Simulation summary

compound; space group; method; remark; result; measured
Cs6Ca5In4Cl20; P1; HSE; -; calculated minimum vertical gap between the valence and conduction bands 4.40 eV; -
LiNdTi2O6; R3; HSE; 4f levels left out; calculated minimum vertical gap between the valence and conduction bands 4.48 eV; -
AgP2; P21/c; r²SCAN; -; calculated minimum vertical gap between the valence and conduction bands 0.88 eV; -
LuHfTaO6; P-6; HSE; -; calculated minimum vertical gap between the valence and conduction bands 3.97 eV; -
RbSbSe2; C2/c; HSE; -; calculated minimum vertical gap between the valence and conduction bands 2.11 eV; -
NaBiTe2; R-3m; HSE; -; calculated minimum vertical gap between the valence and conduction bands 1.86 eV; -
CsNaZnCl4; I-4; r2SCANh; -; "calculated minimum vertical gap between the valence and conduction bands 6.14 eV; density 2.60 g cm⁻³; energy relative to the most stable decomposition products 45 meV per atom"; -
NaPbSbS3; Cm; HSE; -; calculated minimum vertical gap between the valence and conduction bands 1.56 eV; -
Ga2AlN3; Pmn21; HSE; -; "calculated minimum vertical gap between the valence and conduction bands 3.59 eV; density 5.22 g cm⁻³; energy relative to the most stable decomposition products 18 meV per atom"; Ga2AlN3 (alloy, P63mc): band gap 4.09 eV (film, photoluminescence peak)
RbPaSe3; Pnma; HSE; -; calculated minimum vertical gap between the valence and conduction bands 1.73 eV; -
CsZnInCl4; Pnma; HSE; -; calculated minimum vertical gap between the valence and conduction bands 4.54 eV; -
LiGaSi2O6; Cc; r²SCAN; -; calculated minimum vertical gap between the valence and conduction bands 5.08 eV; -